First-principles data

Mo1 O5 Ta1 [C2/c]; r²SCAN+U shifted to the HSE06 gap; calculated offset of the absorption onset above the band gap 0.34 eV; optical absorption edge at 10 μm⁻¹ (direct transitions only) 3.05 eV; α_direct at λ = 589 nm 1.1 per μm; ideal solar cell efficiency η (thickness L = 0.5 μm, direct absorption) 18.5 %
scheelite-type scandium vanadate; r²SCANh; calculated smallest direct gap 3.72 eV; ρ 4.28 g/cm³; formation energy with respect to competing phases 26 meV/atom [experiment: ScVO4 (I41/amd): optical gap = 3.49 eV (77 K, lowest band of the luminescence excitation spectrum), density = 3600 kg/m³]
normal spinel magnesium indium sulfide, (310) facet; r²SCAN+rVV10; γ_surf 0.72 J/m2
Al1 Li1 Si2 Th1 [I-4m2]; r2SCAN; number of 6d electrons per thorium atom in filled states 3.0; occupied Th 6d band center relative to the Fermi level -2.84 eV; number of 5f electrons per thorium atom in filled states 0.5; occupied Th 5f band center relative to the Fermi level -1.64 eV; number of 3p electrons per aluminum atom in filled states 2.1; occupied Al 3p band center relative to the Fermi level -4.14 eV
Ba1 O4 Sn1 Sr1 [Cmcm]; r2SCAN; wavenumber shift per unit pressure of the highest-lying mode 10.4 cm-1/GPa; mode Grüneisen parameter of the highest-frequency phonon 1.63; lowest mode Grüneisen constant from 50 cm-1 upwards 0.23; K 117 GPa
Ga5 La1 Ru2 [Immm]; r2SCAN; plasma energy 3.91 eV; Fermi velocity v_F (rms) 4.91 ×10⁵ m/s; ρ_0λ product 16.9 ×10⁻¹⁶ Ω m²; lowest Drude plasma frequency 2.89 eV; highest plasma frequency ω_p in any direction 4.98 eV; resistivity scaling figure of merit ρλ for the best axis 11.0 ×10⁻¹⁶ Ω m²
Mn2(SO3)(OH)2 [Pnma]; r²SCAN+U; largest magnetic moment from the spin density integrated over an atomic sphere 4.24 Bohr magnetons; average spin splitting within 1 eV below the valence band maximum 0.011 eV; average spin splitting in the lowest 1 eV of unoccupied states 0.016 eV; energy of the lowest competing magnetic order relative to the lowest altermagnetic order 1.1 meV per magnetic atom
CaFeNiSi2 [I-4m2], -1% biaxial strain in the (001) plane; WC; atomic volume 14.6 A^3/atom
Bi3Zn2Ta3O14 [R-3m]; r²SCAN shifted to the HSE06 gap + spin-orbit coupling; ordinary refractive index at 589 nm 2.50; RI at 589 nm (along c) 2.61
polar orthorhombic hafnium dioxide [Pca21], vacancy-H pair (V_Hf–H_i); r2SCAN (remark: the host may rearrange around v_Hf–H_i(+2); a lower state of v_Hf–H_i(+2) may be missing; the host may rearrange around v_Hf–H_i(+1)); (2+/+) double donor level above the valence band -0.05 eV
C1 Se2 V2 [P-3m1]; HSE06; calculated VBM–CBM gap 0.00 eV
BaMnS2 [P4/nmm]; r²SCAN+rVV10; heat of formation -1.79 eV per atom
MnPd14Pt [Amm2]; r2SCAN; DOS(E_F) (with SOC) 1.22 per eV per atom
V4AgTe8 [F-43m]; PBEsol (remark: without LO-TO splitting); highest-frequency Γ mode without LO–TO splitting 274 cm^-1
Au2 Mg1 Y1 [P63/mmc], In incorporated on the Mg sublattice (In_Mg), 1 out of 8; r²SCAN+rVV10; substitution energy 0.04 eV
In3 N5 Sc2 [Imm2]; PBEsol; lowest zone-center optical phonon frequency (negative if imaginary) 77.29 cm^-1